InNiCu2S4 in I-42m by HSE06 => calculated band gap 0.2 eV
La4SrSi3O13 in P6_3 by r²SCAN => maximum e_33 over all directions 0.15 C/m², longitudinal piezoelectric d constant maximised over direction 0.8 pC/N, max. shear d coefficient 1.5 pC/N, unsigned hydrostatic piezo coefficient d_h 1.3 pC/N, largest longitudinal open-circuit electric field per unit uniaxial stress 6.0 mV m/N, maximum thickness-mode electromechanical coupling coefficient k_t² 0.1 %
Sc2OI3 in C2/m by r2SCAN+rVV10 shifted to the HSE06 gap => long-wavelength index of refraction 2.50, high-frequency dielectric constant 6.24, RI at 589 nm 2.79, optical anisotropy Δn in the long-wavelength limit 0.111, Δn(589 nm) 1.661, direct absorption onset at α = 1 μm⁻¹ 1.27 eV
MgPdP in P21/m by r²SCAN => mean Bader atomic volume of magnesium 5.7 Å³, mean Bader atomic volume of palladium 19.1 Å³, mean Bader atomic volume of phosphorus 22.1 Å³
In3Pd12Hf in P4/mmm by r²SCAN => imaginary part of the interband dielectric function at 0.5 eV 63, imaginary part of the interband dielectric function at 0.75 eV 39, imaginary part of the interband dielectric function at 1 eV 24, imaginary part of the interband dielectric function at 1.25 eV 22, imaginary part of the interband dielectric function at 1.5 eV 28, imaginary part of the interband dielectric function at 2 eV 35
ordered Mg0.4Hg0.4Zn0.2S in R3m by MACE-MPA-0 (machine-learned potential) => lowest ω_opt(Γ) (< 0 if imaginary) 22.95 cm^-1
zinc telluride (ZnTe) by DD-r2SCANH => calculated direct gap E_g,dir 2.398 eV; vs measured: band gap = 2.39 eV (2 K)
Pu2Ba2O7 in Imma by r2SCAN+U => Pu–O nearest-neighbor distance 2.03 Å, Ba–O nearest-neighbor distance 2.56 Å